Calculated properties

Compound	Symmetry	Method	Average volume per atom [Å3/atom]	measured
BaMgPtO3	C2/m	MACE-MPA-0 (machine-learned potential)	15.4	-
BaCaTi2O6	P4mm	r2SCAN	12.2	-
K4SeSO6	P3m1	r2SCAN+D3(BJ)	18.0	-
Zr2Ag2AlGa	P-6m2	HSE06	18.5	-
Sr2Pt3AgAl4	P-4m2	r2SCAN	20.2	-
Rb3TaTe4	I-43m	r2SCAN+rVV10	41.6	-
Ti2NbBi	P4/mmm	PBEsol	18.4	-
NaZn4As3	R-3m	HSE06	20.6	volume = 20.61 Å³/atom (200 K, diffraction)